the molybdenum aluminum antimonide Mo2AlSb3 [P-4m2, tetragonal] (at the lattice parameters of Nb2AlSb3) was studied in TASK, where its density of states within about 0.2 eV of the Fermi level equals 0.738 states/eV per atom.

Within EV93, the (101) surface of TaV5W4 [P4/mmm] (9.0 Å film) is found to have a density of states within about 0.2 eV of the Fermi level of 1.027 states/eV per atom.

Y4NO3 [Pm-3m, cubic] was studied in r2SCAN meta-GGA, where its density of states within about 0.2 eV of the Fermi level equals 0.277 states/eV per atom.

Within DFT (PBEsol), CdRhPdZn intermetallic [F-43m, cubic] is found to have a density of states within about 0.2 eV of the Fermi level of 0.235 states/eV per atom and a mean Fermi velocity of 7.627 10⁵ m/s.

Within HISS, the (100) surface of TaMo intermetallic [C2/m, monoclinic] (t_film = 7.9 Å) (remark: doubtful) is found to have a density of states within about 0.2 eV of the Fermi level of 0.409 states/eV per atom.

The (100) surface of FrAlGe [P4/nmm] (10.8 Å film) was studied in DFT (PBEsol) (remark: doubtful: the average over energy may be far from the value at the Fermi level itself, and can even change the other way), where its density of states within about 0.2 eV of the Fermi level equals 0.229 states/eV per atom.

The (10-11) surface of Mg6PtAg2 [P-3m1] (3.7 Å film) was studied in r2SCAN+SOC (remark: doubtful), where its density of states within about 0.2 eV of the Fermi level equals 0.463 states/eV per atom.

the cobalt aluminum silicide Co2AlSi2 [P-3m1, trigonal] (ε_biax = -0.75% in the (10-10) plane) was studied in HSE06 hybrid DFT, where its density of states within about 0.2 eV of the Fermi level equals 0.220 states/eV per atom, its energy relative to the unstrained cell equals 1.928 meV/atom and its mean in-plane stress, positive in tension equals -3.519 GPa.

Zr2RuIn [P4/mmm] was studied in mBEEF, where its density of states within about 0.2 eV of the Fermi level equals 0.758 states/eV per atom.

HfSnS2Te2 [P3m1] was studied in LDA (VWN), where its density of states within about 0.2 eV of the Fermi level equals 0.531 states/eV per atom.

AlCo3 [Pm-3m] (+3% biaxial strain in the (001) plane) was studied in PBEsol+SOC, where its density of states within about 0.2 eV of the Fermi level equals 1.549 states/eV per atom, its largest spin moment on one atom equals 1.472 μB and its largest orbital moment on one atom, in size equals 0.113 μB.

Within rSCAN, D022 Ni3Al is found to have a density of states within about 0.2 eV of the Fermi level of 1.270 states/eV per atom and a mean Fermi velocity of 1.824 10⁵ m/s.

Within LDA+SOC, L12-ordered CrPt3 is found to have a density of states within about 0.2 eV of the Fermi level of 1.212 states/eV per atom, a mean Fermi velocity of 2.495 10⁵ m/s and a largest spin moment on one atom of 2.516 μB. Measurements on it find an ordered moment of 2.88 μB (for Cr, polarized neutron diffraction).

Within HISS, kagome FeGe is found to have a density of states within about 0.2 eV of the Fermi level of 0.248 states/eV per atom, a spin polarisation near the Fermi level of 7.96 % and a largest spin moment on one atom of 2.954 μB. Experimentally, it has an ordered moment of 1.67 μB (hexagonal, for Fe, 4.2 K).

Si2C3 [Imma] (+2.4% biaxial strain in the (010) plane, other dimensions held) was studied in HSE06+D3(BJ) (remark: doubtful: the k-mesh, or the interpolation on it, may be too coarse), where its density of states within about 0.2 eV of the Fermi level equals 0.201 states/eV per atom.

Within revTPSS, the molybdenum phosphide Mo2P3 [P-6m2, hexagonal] (ε_biax = +1.5% in the (0001) plane) is found to have a density of states within about 0.2 eV of the Fermi level of 0.224 states/eV per atom, an energy relative to the unstrained cell of 5.462 meV/atom and a mean in-plane stress, positive in tension of 3.773 GPa.